formula; space group; case; theory; remark; result; observed
AgHf(BO3)2; C2/c; -; DFT-r2SCAN; -; mean local plus induced spin moment per Ag atom 1 Bohr magnetons; -
Ba3LaSi4; Pmm2; -; DFT-r2SCAN; -; enthalpy of formation -0.55 eV per atom; -
Ba3Zn9Al2; Immm; -; DFT-r2SCAN; -; "closest Zn–Zn contact distance 2.58 angstrom; nearest-neighbour bond length d(Zn–Al) 2.67 angstrom; nearest-neighbour bond length d(Ba–Zn) 3.21 angstrom"; -
MgIn2Sn; P4mm; -; DFT-r2SCAN; -; density 6.18 g/cm^3; -
W2C; Pbcn; dilute Sr solute on W's site; DFT-r2SCAN; with a chemical potential of 0.0 eV for the replaced atom; impurity solution energy relative to its pure element 3.69 eV; -
spinel manganese thiochromite; Fd-3m; -; DFT-r2SCAN; -; "E_hull 0.0 meV per atom; cohesive energy of the solid 4.25 eV per atom; density 3.70 g/cm^3"; -
beta-PtO2; Pnnm; -; GW (G0W0@r2SCAN); -; "computed E_g^dir 1.68 eV; Z_VBM 0.72; QP weight at the CBM 0.73; computed band gap with SOC 1.46 eV; computed smallest same-k valence-to-conduction gap with SOC 1.66 eV"; PtO2 (P-3m1): band gap 1.8 eV (nanostructure, quoted from Jin et al.)
GaIn4As5; Cm; -; N12; -; enthalpy of formation -0.19 eV per atom; -
geikielite (magnesium metatitanate); R-3; O_i; r2SCAN with HSE06 band edges; further charges may be stable; "transition level ε(0/-2) measured from the VBM 3.49 eV; transition level ε(0/-2) measured down from the CBM 1.82 eV"; -
ZnGaAlSeS2Te; P1; -; DFT-r2SCAN; doubtful; harmonic average of the effective mass of holes over crystal directions 0.803 m₀; -
Ba2LaRuO6; R-3; -; DFT-HSE06; -; computed band gap 2.43 eV; -
(001)-oriented Mg4ZrTi5O16 surface; P1; -; DFT-r2SCAN; may be polar; surface formation energy 1.11 J/m2; -
Ti4Rh4Pt5; I4/m; -; DFT-r2SCAN; -; "plasma energy 2.85 eV; root mean square (RMS) electron velocity on the Fermi surface 3.04 ×10⁵ m/s; ρλ 19.6 ×10⁻¹⁶ Ω m²; minimum plasma frequency 2.70 eV; maximum plasma frequency 3.13 eV; figure of merit ρλ along the optimal transport axis 17.5 ×10⁻¹⁶ Ω m²"; -
Ag4Au4In; I4/mmm; -; DFT-r2SCAN; -; "average on-site harmonic force constant for silver 75 N/m; average on-site harmonic force constant for gold 74 N/m; average on-site harmonic force constant for indium 77 N/m"; -
calcite-type AlBO3; R-3c; (01-12) surface, ending in half a plane of BO over O, from the bulk band edges; DFT-HSE06; -; surface electron affinity (EA) 1.77 eV; -
Ti6GaSb2; P-62m; -; DFT-r2SCAN; -; (ρλ)_max (worst transport axis) 61.3 ×10⁻¹⁶ Ω m²; -
ZrMnC; P-62m; -; DFT-r2SCAN; -; "N_4d(E_F) of Zr in states/(eV·Zr atom) 0.48; N_3d(E_F) of Mn in states/(eV·Mn atom) 0.68; N_2p(E_F) of C in states/(eV·C atom) 0.25"; -
MnAu8Zn2; C2/m; -; DFT-r2SCAN; -; "nearest-neighbour bond length d(Au–Zn) 2.68 angstrom; nearest-neighbour bond length d(Mn–Au) 2.78 angstrom"; -
RbTl2U3S8; R3m; -; r2SCAN+rVV10; -; computed width of the forbidden gap in the insulating spin sub-band 2.39 eV; -
Cu2CdSi0.875Ge0.125S4; Pmn21; disordered solid solution; DFT-r2SCAN; -; volume per atom 19.2 Å^3/atom; -
amorphous 54HfO2–46SiO2 (mol%); -; -; DFT-r2SCAN; a learned potential made the glass; static dielectric constant 9.796; -
LaZrN2; R-3m; -; DFT-r2SCAN; -; "nearest-neighbour bond length d(Zr–N) 2.30 angstrom; nearest-neighbour bond length d(La–N) 2.62 angstrom"; -
cubic perovskite CsCdBr3; Pm-3m; (110) surface; r2SCAN+rVV10; -; surface formation energy 0.31 J/m2; -
(11-20)-oriented NbAu2 surface; P6/mmm; 6.9 Å slab; DFT-r2SCAN; -; computed band gap 0.00 eV; -
CaLa2Ni9; R3m; -; DFT-r2SCAN; -; "N_3d(E_F) of Ca in states/(eV·Ca atom) 0.15; N_5d(E_F) of La in states/(eV·La atom) 0.37; N_4f(E_F) of La in states/(eV·La atom) 0.043; N_3d(E_F) of Ni in states/(eV·Ni atom) 0.61"; -
MgY2HfO6; R-3; -; r2SCAN0; -; computed min. direct gap 7.344 eV; -
TaFe6Al5; P2/m; -; DFT-r2SCAN; -; "per-atom electron population of the occupied Ta(5d) states 4.1; band center ε_5d − E_F of occupied Ta states -2.95 eV; per-atom electron population of the occupied Fe(3d) states 7.0; band center ε_3d − E_F of occupied Fe states -2.21 eV; per-atom electron population of the occupied Al(3p) states 2.4; band center ε_3p − E_F of occupied Al states -4.00 eV"; -
amorphous 40.3Ta2O5–38.7TiO2–12.1La2O3–8.9Nb2O5 (mol%); -; -; r2SCAN+rVV10; a learned potential made the glass; "Cahill-Pohl minimum thermal conductivity at 300 K 0.82 W m⁻¹ K⁻¹; high-temperature limit of the Cahill-Pohl minimum thermal conductivity 0.89 W m⁻¹ K⁻¹; longitudinal sound velocity v_l 4.44 km s⁻¹; shear wave velocity 2.32 km s⁻¹"; -
(10-10)-oriented BaAu2 surface; P6/mmm; outermost layer Au, subsurface Ba; DFT-r2SCAN; -; direction-averaged surface stress (tensile positive) 0.6 N/m; -
GeSb2Te4 (GST124); R3m; -; r2SCAN+SOC; The undoped crystal's own electrons and holes change the coefficient by 10 μV/K or more up to 10¹⁹ per cm³ at 300 K, up to 10²⁰ at 600 K and up to 10²⁰ at 900 K, and the second set's often at heavier doping and lower temperature too. Those values hang on the overlap, and on giving electrons and holes the same relaxation time. r2SCAN can close a real gap. HSE06 gives these bands no gap; "undoped Seebeck coefficient at 300 K in the density-of-states scattering model 3 μV/K; undoped Seebeck coefficient at 600 K in the density-of-states scattering model 2 μV/K; undoped Seebeck coefficient at 900 K in the density-of-states scattering model 8 μV/K"; -
Hf6PdAs2; P-62m; -; DFT-r2SCAN; -; compression modulus 144 GPa; -
Si5C3; I-42m; -1.5% [001] uniaxial strain; PBEsol on HSE06 bands+SOC; doubtful; "spherically averaged electron mobility μ_n (300 K) 2597 cm²/(V s); electron mobility along the stress direction at 300 K 1546 cm²/(V s); mean electron mobility transverse to the applied stress at 300 K 3122 cm²/(V s); μ_h (300 K, directional average) 238.0 cm²/(V s); hole mobility along the stress direction at 300 K 197.1 cm²/(V s); average hole mobility perpendicular to the stress at 300 K 258.4 cm²/(V s)"; -